With HSE, we obtain for Tl3TaTe4 in I-43m, No. 217 a calculated band gap of 1.94 eV.

Calculations on TaNbN2 in P-6m2, No. 187 with GGA-PBEsol yield a formation energy of -1.33 eV per atom.

Calculations on blue gold (AuIn2) (ε_biax = -3% in the (001) plane, all other strains zero) with GGA-PBEsol yield a density of states within about 0.2 eV of the Fermi level of 0.314 states/eV per atom, a mean Fermi velocity of 11.92 10⁵ m/s, a Drude plasma energy (mean over directions) of 7.709 eV, a Drude plasma energy (in the basal plane) of 7.599 eV, a Drude plasma energy (along c) of 7.923 eV and a resistivity times mean free path, ρλ (mean over directions) of 10.79 10⁻¹⁶ Ω m².

Calculations on ScTiFe3Ge in P63mc with r²SCAN yield a density of 6.50 g/cm³, a cohesive energy of 4.80 eV/atom and a states at Fermi level of 0.616 per eV per atom.

Calculations on KSc2InTe4 in C2/m, No. 12 with HSEsol yield a calculated band gap of 1.13 eV.

With r²SCAN, we obtain for MoRe5B2 in Cm, No. 8 (non-spin-polarized) a density of 17.53 g/cm³, a cohesive energy of 7.20 eV/atom and a states at Fermi level of 0.529 per eV per atom.

With HSE, we obtain for LiYZr2O6 in Pmn2_1, No. 31 a calculated least direct gap of 5.52 eV.

Calculations on MgZn2Se3 in I-4m2, No. 119 with GGA-PBEsol yield a formation energy of -0.84 eV per atom.

Calculations on U5Ge3C in P6_3/mcm, No. 193 with r²SCAN yield a density of 12.08 g/cm³, an energy above competing phases of -50 meV/atom, a cohesive energy of 5.57 eV/atom and a states at Fermi level of 0.85 per eV per atom.

Calculations on HgZnSe2 in P-4m2, No. 115 with HSE yield a calculated least direct gap of 0.91 eV.

Calculations on Ho2NBr3 in C2/m with optB86b-vdW yield a formation energy of -1.93 eV per atom.

Experimentally, PdCu3 (Pm-3m) has a volume of 12.56 Å³/atom (diffraction). Calculations on L12 PdCu3 in Pm-3m, No. 221 with PET-OMAD-S (machine-learned potential) yield a volume of 12.2 Å³ per atom.